| Crystal | Space group | Case | measured | Theory | Remark | Result |
|---|---|---|---|---|---|---|
| Y₂Fe₃Ga₉ | No. 63 | - | - | r2SCAN meta-GGA | - | PDOS(E_F) of yttrium 4d orbitals per eV per atom of Y 0.46; PDOS(E_F) of iron 3d orbitals per eV per atom of Fe 0.87; PDOS(E_F) of gallium 4s orbitals per eV per atom of Ga 0.022; PDOS(E_F) of gallium 4p orbitals per eV per atom of Ga 0.16 |
| Ir₄SiP | No. 123 | - | - | r2SCAN meta-GGA | - | ε_2^inter(3 eV) 15; ε_2^inter(5 eV) 9.4 |
| Bi₄Ta₂O₁₁ | No. 2 | N_O, site 2i at 0.09 0.61 0.12 | - | r2SCAN with HSE06 band edges | further charges may be stable | zero-phonon line energy E_ZPL for capture of an electron by the defect with charge 0 3.03 eV; Franck-Condon shift d_FC for capture of an electron by a center of charge 0 0.83 eV; mean energy of the phonons coupled to electron capture by a center of charge 0 50 meV; lower bound to the Huang-Rhys S factor for electron capture at a centre in charge state 0 16.7; classical electron capture barrier for charge state 0 1.46 eV; photoluminescence peak energy for radiative recombination of a conduction-band electron with the defect in charge state 0 2.20 eV |
| Ca₃SnF₂ | No. 63 | - | - | r2SCAN meta-GGA | - | Fröhlich electron-phonon coupling parameter for holes 2.18; E_bind of the hole polaron 60 meV; average ħω_LO 26 meV |
| ordered Mg₀.₂Zn₀.₈Pt | No. 123 | - | - | r2SCAN meta-GGA | - | electric field gradient V_zz at Mg -0.86 ×10²¹ V/m²; Mg-site field-gradient asymmetry parameter 0.00; Mg quadrupolar coupling constant C_Q (absolute value) 4.16 MHz; max. NQR freq. (Mg) 1.25 MHz |
| MnPdNiGa | No. 119 | (100) facet, 3.8 Å film | - | DFT (PBEsol) | - | net magnetic moment μ 1.1 μB per atom |
| Sr₃Mg₂Au₃In | No. 38 | - | - | r2SCAN meta-GGA | - | occupation n_5d per Au atom 9.8; occupied Au 5d band center relative to the Fermi level -4.78 eV; occupation n_5s per In atom 1.7; occupied In 5s band center relative to the Fermi level -5.25 eV; occupation n_5p per In atom 3.0; occupied In 5p band center relative to the Fermi level -1.93 eV |
| Ba₄Mn₃CmO₁₂ | No. 12 | - | - | r2SCAN+U | - | total magnetization 0.00 μB per formula unit |
| C₃₀H₁₈ | No. 14 | at 4 GPa | C30H18 (P21/c) at ambient pressure: volume 9.30 Å³/atom (100 K, diffraction) | HSE06+D3 | - | average volume per atom 8 Å3/atom |
| LaAgOSe | No. 129 | - | - | r2SCAN meta-GGA | - | maximum phonon frequency 524 cm-1; highest LO phonon frequency at Γ 524 cm-1; centroid of the phonon DOS 173 cm-1; θ_D (from mean phonon frequency) 332 K; largest frequency gap in the phonon band structure 66 cm-1; zero-point vibrational energy 32.2 meV per atom |
| Y₃PtAl₃Sn₂ | No. 189 | 119Sn Mössbauer spectrum | - | r2SCAN meta-GGA | - | Sn isomer shift δ (vs. CaSnO₃ or SnO₂) 1.76 mm/s; QS(Sn) 1.36 mm/s; electric field gradient V_zz at Sn -16.5 ×10²¹ V/m²; Sn-site field-gradient asymmetry parameter 0.00 |
| La₂NbIr₃Ge₄ | No. 115 | - | - | r2SCAN meta-GGA | - | reflectance at 450 nm 47 %; reflectance at 550 nm 47 %; reflectance at 633 nm 49 %; reflectance at 650 nm 50 % |
| Ba₂TiNbO₆ | No. 225 | - | - | r2SCAN+U | - | net magnetic moment μ 0.1 μB per atom |
| RbK2US4 | P2/m | - | - | r2SCAN+rVV10 | - | theoretical band-gap energy 1.1 eV |
| TlNaCu₂Se₂ | No. 164 | on the lattice of KNaCu2Se2 | - | r2SCAN meta-GGA | - | theoretical band-gap energy 0.4 eV |
| Y2Si2O7 | Fd-3m | - | Y2Si2O7 (phase not stated): refractive index 1.731 (at 589 nm, least principal value) | HSE06+BSE | - | E_b^exc of the direct-exciton ground state 0.810 eV; refractive index at λ = 589 nm from the Bethe–Salpeter equation 1.995 |